DFT results

1. Mg2Cd3TeS4 (space group I-4m2): DFT (r2SCAN) elastic shear modulus 17 GPa, Young modulus 46 GPa
2. Y3Ge3Si2 (space group P-62m): DFT (r2SCAN) principal EFG component V_zz at the Si site -3.10 ×10²¹ V/m², asymmetry parameter of the electric field gradient at Si 0.00
3. SiSe2 (space group P6_3mc): SCAN+rVV10 cell volume per atom 21.8 Å3/atom; vs measured: SiSe2 (Ibam): volume 28.25 Å³/atom (diffraction)
4. R-3 CaPdF6(01-12) on I-42d CuBSe2(101): r2SCAN+rVV10 with HSE06 band edges valence band lineup (film measured from the substrate) -3.26 eV, conduction band lineup (film measured from the substrate) -1.17 eV